Computed values

rVV10 gives monoclinic ordered BiBr2I0.5Cl0.5 (space group Cm) an electron band mass of 0.61 m₀. DFT (LDA) predicts that rhombohedral ordered InSe0.75S0.25 (space group R3m) (remark: without LO-TO splitting) has a highest phonon wavenumber at q = 0 (without LO–TO splitting) of 269 cm-1. DFT (r2SCAN) gives an isolated Pt impurity in orthorhombic chromium boride (Cr3B4) (space group Immm) (remark: it replaces Cr) a solution energy at the solubility limit of 1.12 eV and a volume change of 5.5 Å³ per solute atom. r2SCAN with HSE06 band edges gives Si(i) in 2H-silicon carbide a charge-state transition level (4+/3+) referenced to the VBM of 0.14 eV, a charge-state transition level (4+/3+) under the CBM of 3.02 eV, a charge-state transition level (3+/2+) referenced to the VBM of 0.99 eV, a charge-state transition level (3+/2+) under the CBM of 2.17 eV, a charge-state transition level (2+/0) referenced to the VBM of 2.48 eV and a charge-state transition level (2+/0) under the CBM of 0.69 eV. DFT (r2SCAN) predicts that MoTcSi (space group P-62m) has a volume per atom of 14.0 Å³/atom. r2SCAN+rVV10 predicts that Fm-3m Ag(110) on Pnma SrGd2O4(001) has a minimum interfacial distance of 2.22 angstrom and an interface dipole barrier of 0.951 eV. DFT (r2SCAN) gives Ca5Si3 (space group I4/mcm) a net spin moment of 0.00 Bohr magnetons per atom. G0W0+BSE gives trigonal lanthanum scandium aluminum oxide (LaScAl2O6) (space group P-3m1) (under uniaxial strain of +1.5% in the [11-20] direction, other dimensions fixed) (remark: doubtful) an EB of the lowest-lying direct exciton of 0.629 eV and a lowest bright exciton energy of 5.019 eV. DFT (r2SCAN) predicts that tetragonal lanthanum yttrium manganese silicide (La3YMn4Si4) (space group P4mm) has a largest atomic magnetic moment of 3.63 Bohr magnetons, a saturation magnetisation μ_0M_s of 0.00 T, an abs(P(EF)) of 0.00 % and an energy change from FM to the most stable non-FM ordering of -173 meV per magnetic atom. r2SCAN+rVV10 gives hexagonal lanthanum rhodium arsenide (La2RhAs2) (space group P63/mmc) a density of states at the Fermi level of 0.68 per eV per atom. DFT (r2SCAN) gives the (02-21) surface plane of rhombohedral barium strontium iridium oxide (Ba3SrIrO6) (space group R-3c) (terminated by O over BaSrO (out of BaSrO2) and O, from the bulk band edges) an E_vac − E_CBM of 2.28 eV. DFT (r2SCAN) predicts that cubic barium bismuth rhodium oxide (Ba2BiRhO6) (space group Fm-3m) has an average rhodium spin moment with its induced spin polarisation included of 1.94 Bohr magnetons. PET-OMat-S (machine-learned potential) predicts that MnAu6Ag2 (space group C2/m) (+2.4% biaxial strain in the (100) plane) has an elastic strain energy of 8.404 meV per atom and an average in-plane stress (σxx + σyy)/2 (tensile > 0) of 3.229 GPa. MACE-MPA-0 (machine-learned potential) predicts that CsSnFBr2 (space group P21/m) (at 6 GPa) has a frequency of the lowest Γ-point optical mode (negative values denote imaginary frequencies) of 38.27 cm-1. DFT (r2SCAN) predicts that monoclinic lanthanum molybdenum oxide (La2MoO6) (space group C2/c) has an elastic constant C11 of 148 GPa, an elastic constant C12 of 55.4 GPa, an elastic constant C13 of 70.4 GPa, an elastic constant C22 of 162 GPa, an elastic constant C23 of 67.8 GPa and an elastic constant C33 of 186 GPa. DFT (r2SCAN) gives tetragonal intermetallic Ca2Ni3CuGa4 (space group P-4m2) a modulus of rigidity (G) of 21.5 GPa, a Young's modulus of elasticity of 60.1 GPa, a Poisson ratio of 0.39, a theoretical density of 5.96 g/cm³, a bulk modulus of elasticity of 93.9 GPa and an AU of 1.7. r2SCAN+rVV10 gives CmPoBr (space group P4/nmm) a μCm of 6.86 Bohr magnetons and a local magnetic moment on Po of -0.06 Bohr magnetons. DFT (r2SCAN) predicts that Ta2Nb5V (space group I4/mmm) has a logarithmic derivative of the magnetic moment with respect to volume of 4.17 and a bulk modulus of elasticity of 169 GPa. DFT (r2SCAN) gives rhombohedral barium tin antimonide (BaSn2Sb2) (space group R-3m) a formation energy per atom of -0.52 eV/atom. DFT (r2SCAN) predicts that orthorhombic intermetallic PdSn (space group Pnma) has a volume per atom of 19.5 Å³/atom. Experiment gives PdSn (Pnma) a volume of 18.74 Å³/atom (diffraction). r2SCAN+rVV10 gives monoclinic Mn1 Se4 Te1 (space group C2/m) (600 K) (remark: metallic, and in good metals electrons carry most of the heat; the lattice part leaves out scattering by electrons, so may be too high) an a-axis phonon thermal conductivity κph of 1.1 W/(m·K), a lattice thermal conductivity along the b axis of 3.8 W/(m·K) and a c-axis lattice thermal conductivity of 3.2 W/(m·K). DFT (PBEsol) gives tetragonal lithium manganese carbide (LiMnC) (space group P4/nmm) a theoretical band gap of 0.00 eV. DFT (r2SCAN) gives cubic barium zinc platinum oxide (Ba2ZnPtO6) (space group Fm-3m) a Curie temperature (Tc) of 230 K, a T_MFA of 296 K, a Weiss constant θ of 296 K and a magnon energy bandwidth of 110 meV. r2SCAN+rVV10 predicts that triclinic C11H12Cl2N6O (space group P-1) has an energy separation ΔE to the next valence band of 0.00 eV.